[DFT-r2SCAN] La2Bi2O7 in Fd-3m, no. 227: B = 136 GPa
[r2SCAN+U] orthorhombic YNiO3 perovskite (remark: In frozen waves, with the same functional and other k-points, the mode nearest to the one at 270i cm⁻¹ lies at 232i, so that frequency is doubtful; In frozen waves, with the same functional and other k-points, the mode nearest to the one at 244 cm⁻¹ lies at 233, so that frequency is doubtful): B = 185 GPa
[DFT-r2SCAN] Fe5Si2B in I4/mcm: B = 187 GPa
[DFT-r2SCAN] YMoN3 in C2/c, no. 15: B = 44 GPa
[DFT-r2SCAN] hexagonal BaTiS3 in P6_3/mmc, no. 194: B = 49 GPa; vs expt.: bulk modulus = 55.4 GPa (powder, synchrotron XRD in a diamond anvil cell)
[r2SCAN+rVV10] Ge2Te2Se in Cmc2_1, no. 36: B = 42 GPa
[r2SCAN+rVV10] ordered Sn0.5Ge0.5Te in R-3m, no. 166: B = 50 GPa